DFT results

r2SCAN+U run on monoclinic WNiO4 (P2/c) finished: calculated V(∂Eg^dir/∂V) = 0.92 eV, relative change in magnetic moment per unit volumetric strain, (dM/M)/(dV/V) = 0.09, bulk modulus = 173 GPa; vs experiment: bulk modulus 137 GPa (monoclinic wolframite, powder, high-pressure synchrotron XRD)